crystal; space group; case; method; remark; result; expt.
La4YIrSb2; Pnma; no spin; r²SCAN; -; mean atomic volume 30.5 Å³ per atom; -
triclinic Eu2Co(SO4)2(TeO3)2; P-1; -; r²SCAN+U; -; mean atomic volume 14.0 Å³ per atom; -
Li2FeP2O7; P21; -; HSE06; -; maximum absolute local magnetic moment on Fe (atomic-sphere integration) 3.46 Bohr magnetons; -
cubic LuCu6O8Br; Fm-3m; -; r²SCAN; -; E_f -1.26 eV atom⁻¹; -
cubic SrCuO3; Pm-3m; double counting: following, bands: pbesol, kelvin: 600; PBEsol+DMFT at 600 K; -; smaller of the magnetic-ion shares of the valence and conduction band edge states in DMFT, taken as 0 when no gap exists or a wide band sets it 0.00 %; -
orthorhombic LaAlO3; Cmcm; calculated at 300 K; r²SCAN; -; "cubic force at classical thermal amplitudes (% of harmonic) 14; percentage contribution of four-phonon processes to the scattering of heat-carrying phonons 5; coherence contribution to lattice thermal conductivity in percent 11"; -
tetragonal MgGeSe2; P4/mmm; -; vdW-DF-cx; -; E_f -0.83 eV atom⁻¹; -
orthorhombic GaAl5P6; C222; -; PBEsol; -; bulk modulus K 87 GPa; -
CoSnF4; C2; -; r²SCAN+U; -; "mean Bader effective charge Q_B of Co 1.56 e; mean Bader effective charge Q_B of Sn 1.60 e; mean Bader effective charge Q_B of F -0.79 e"; -
tetragonal Rb4RhGeCl12; P4/mmm; -; r²SCAN+rVV10; -; effective mass of electrons in the (001) plane 6.9 mₑ; -
hexagonal Cu3Ga; P6_3/mmc; -; revTPSS; -; "mass density 9.05 g/cc; density of states at the Fermi energy 0.31 per eV per atom"; -
orthorhombic Sr7Sn3O2; Cmmm; -; r²SCAN; -; mean ε2 over 800–2500 nm (interband only, no Drude term) 10; -
tetragonal SrIr2P2; I4/mmm; +3% [110] uniaxial strain; optB88-vdW; -; calculated VBM–CBM gap 0.00 eV; -
tetragonal La4O4ICl3; P4mm; -; r²SCAN+rVV10 shifted to the HSE06 gap; -; "refractive index in the long-wavelength limit 2.03; ε_inf 4.10; refractive index at 589 nm 2.07; long-wavelength birefringence 0.037; optical anisotropy Δn (589 nm) 0.039; ν_d 36"; -
orthorhombic NiFe2O4; Imma; -; r²SCAN; -; "E(lowest collinear) − E(spin spiral) 7.8 meV per magnetic atom; spin rotation per unit length along the spiral propagation direction 169 ° per nm; spin-spiral period length 2π/q 21 Å; deviation from collinearity of the nearest mutually rotated spins in the spin spiral 49 deg"; -
ScAlO3(001) with an AlO2H(100) overlayer; -; -; r²SCAN+rVV10 with HSE06 band edges; -; "valence band step from the substrate to the film 0.161 eV; conduction band step from the substrate to the film 1.48 eV"; -
hexagonal Lu3Co11B4; P6/mmm; -; r²SCAN; -; total magnetic moment per atom 0.59 Bohr magnetons per atom; -
a-Al2O3 with a Be3W overlayer; -; -; r²SCAN; "a learned potential made the glass; this method failed a lab check: effective work function on HfO₂"; Φ_m,eff 3.850 eV; -
triclinic SrSc2(SeO3)4; P-1; N-on-O substitution, atomic position 2i: 0.28, 0.02, 0.68; r²SCAN with HSE06 band edges; -; "unpaired electron count at charge +3 0.00; unpaired electron count at charge +2 1; unpaired electron count at charge +1 0.00; unpaired electron count at charge 0 1; unpaired electron count at charge -1 0.00"; -
amorphous La31Al30Zr30Nb9 oxide; -; -; r²SCAN+rVV10; a learned potential made the glass; "ρ 5.107 g/cc; elastic modulus 96.416 GPa; mean cation coordination number 5.937; mean bond length 2.181 Å; formation energy per atom (E_form) -3.501 eV atom⁻¹"; -
hexagonal TiTe; P-6m2; -; PBEsol; -; mean atomic volume 20.4 Å³ per atom; TiTe (P63/mmc): volume 20.34 Å³/atom (diffraction)
monoclinic La6S5; C2/m; -; r²SCAN+rVV10; -; "C44 52.2 GPa; C55 54.5 GPa; C66 37.8 GPa; C15 -21.0 GPa; C25 21.2 GPa; C35 -0.2 GPa"; -
monoclinic Sr21B6N20; Pm; -; r²SCAN; -; "mass density 4.30 g/cc; energy above the lowest-energy combination of other phases 43 meV/atom; crystal binding energy relative to isolated atoms 4.65 eV atom⁻¹"; -
monoclinic C2H6N2O; P2_1/c; -; r²SCAN+rVV10; -; "nitrogen 2p occupation number per atom 3.9; nitrogen 2p band centre (filled states only, valence band top at zero) -4.68 eV"; -